r2SCAN with HSE06 band edges run on BaMg(CO3)2 [R-3c], interstitial O, in the growth that favours it most (remark: further charges may be stable) finished: defect formation energy at the valence band maximum (q = 0) = 2.91 eV, defect formation energy at the valence band maximum (q = -1) = 5.43 eV, defect formation energy at the valence band maximum (q = -2) = 8.04 eV
HSE06 hybrid DFT run on RaThN2 [P63/mmc], neutral Ar interstitial, 32-atom cell finished: calculated maximum gap around the Fermi energy = 1.472 eV, calculated occupied-unoccupied gap = 1.472 eV
r2SCAN+rVV10 run on ScTe5 [Cm] finished: ⟨V_Bader⟩(Sc) = 12.0 Å3, ⟨V_Bader⟩(Te) = 33.9 Å3
r2SCAN+U run on Ni2P2O7 [C2/m] finished: energy above hull (E_hull) = 10 meV/atom, density ρ = 4.18 g/cm^3 [measured: density = 4.1698 g/cm³ (β, single crystal, 853 K, X-ray density, high-temperature Weissenberg X-ray)]
r2SCAN meta-GGA run on Sc4In2O [I4/mmm] finished: MFP below which phonons contribute 50% of κ_lat at 300 K (r²SCAN, BTE) = 44.5 nm, four-phonon scattering fraction for heat-carrying modes at 300 K from the Boltzmann transport equation with r2SCAN = 8.9 %, increase in κL from natural abundance to isotopically pure at 300 K in r2SCAN = 0.07 %
HSE06+BSE run on LaCN2F [P21/m] (remark: doubtful) finished: binding energy of the first direct exciton = 0.578 eV, n at 589 nm including e–h interaction = 2.159
HSE06 hybrid DFT run on Pt5Li [P4/mmm], using the Pt5Cu cell parameters finished: calculated band gap Eg = 0.00 eV
r2SCAN meta-GGA run on Cr5Mn4 [I4/mmm] finished: Cr 3d partial density of states at the Fermi level per eV per Cr atom = 0.43, Mn 3d partial density of states at the Fermi level per eV per Mn atom = 0.54
r2SCAN+rVV10 run on Y4AsTe3 [Cmmm] finished: shear modulus μ = 38.2 GPa, elastic modulus (E) = 96.7 GPa, Poisson coefficient = 0.27, density ρ = 6.05 g/cm^3, hydrostatic bulk modulus = 68.9 GPa, universal anisotropic index = 1.6
HSEsol run on Ta2NiS5 [Cmcm] finished: a = 3.392 Å, lattice parameter b = 12.620 Å, unit-cell edge length c = 15.001 Å [measured: a = 3.415, b = 12.146, c = 15.097 Å (orthorhombic, earlier experimental structure determination, on the paper's own axes)]
r2SCAN meta-GGA run on Ni5SnGe [P4/mmm] finished: unscreened free-electron (Drude) plasma energy = 2.88 eV, unscreened plasma energy (minimum over polarisation directions) = 2.77 eV, ħω of the lowest plasmon = 15.96 eV, −ε1/ε2 at 633 nm = 0.44, αs (opaque sample) = 36 %, T_lum (film thickness 10 nm) = 28 %
r2SCAN meta-GGA run on GdB6/ZnO(0001) stack finished: interface energy E_int = -2.59 J/m²
r2SCAN+rVV10 run on I4/mmm ZrAl3(001) on P-6m2 MoP(10-10) finished: ideal work of separation (W_sep) = 2.91 J/m², shortest distance across the interface = 2.43 Å, contact potential difference = -1.17 eV
optB88-vdW run on layered Cs3Sb2I9 finished: cell volume per atom = 45.8 Å³/atom [measured: volume = 45.73 Å³/atom (diffraction)]
r2SCAN + spin-orbit coupling run on TmAgSi [P-62m], electron carriers (remark: The undoped crystal's own electrons and holes change the coefficient by 10 μV/K or more up to 10²⁰ per cm³ at 300 K, up to 10²¹ at 600 K and up to 10²¹ at 900 K, and the second set's often at heavier doping and lower temperature too. Those values hang on the overlap, and on giving electrons and holes the same relaxation time. r2SCAN can close a real gap. In the DFT code and without spin-orbit coupling, HSE06 gives these bands no gap) finished: maximum S²σ/τ at 300 K = 1.7 ×10¹⁰ W/(m K² s), maximum S²σ/τ at 600 K = 4.4 ×10¹⁰ W/(m K² s), maximum S²σ/τ at 900 K = 7.1 ×10¹⁰ W/(m K² s)
r2SCAN meta-GGA run on Ti3AsN [Cmcm] finished: average Ti Bader charge = 1.25 e, average As Bader charge = -1.84 e, average N Bader charge = -1.92 e
r2SCAN meta-GGA run on AgPdAsO6 [P-31c] finished: maximum local spin magnetic moment μ_spin within a sphere = 0.58 μ_B, average spin splitting within 1 eV below the valence band maximum = 0.019 eV, mean spin-splitting energy over the first 1 eV of the unoccupied bands = 0.010 eV, altermagnetic stabilisation energy, min E_other − min EAM = 35 meV per magnetic atom
r2SCAN meta-GGA run on HfZr2TiN4 [P2/m] finished: interband part of Im ε(ω) at a photon energy of 0.5 eV = 46, interband part of Im ε(ω) at a photon energy of 0.75 eV = 13, interband part of Im ε(ω) at a photon energy of 1 eV = 6.2, interband part of Im ε(ω) at a photon energy of 1.25 eV = 4.0, interband part of Im ε(ω) at a photon energy of 1.5 eV = 3.2, interband part of Im ε(ω) at a photon energy of 2 eV = 2.2
r2SCAN meta-GGA run on ThSb [Pm-3m] finished: cell volume per atom = 28.9 Å³/atom [measured: ThSb (Fm-3m): volume = 31.52 Å³/atom (diffraction)]
r2SCAN with HSE06 band edges run on CuCdGaS3 [Cm], Mg substituting for Ga (MgGa), under the most favorable growth conditions for the defect finished: defect formation energy at the valence band maximum (q = 0) = 0.32 eV, defect formation energy at the valence band maximum (q = -1) = 0.84 eV
r2SCAN meta-GGA run on SrCo4In2Ge4 [I-42m] finished: cell volume per atom = 16.6 Å³/atom
r2SCAN meta-GGA run on Ba6MgSi2 [Immm] finished: interstitial electron count per f.u. = 0.22
r2SCAN meta-GGA run on PrZr2F11 [Ibam] finished: cell volume per atom = 15.5 Å³/atom [measured: volume = 15.02 Å³/atom (293 K, diffraction)]
r2SCAN meta-GGA run on Zr6Al2P [P-62m] finished: reflectivity (450 nm) = 41 %, reflectivity (550 nm) = 48 %, reflectivity (633 nm) = 57 %, reflectivity (650 nm) = 57 %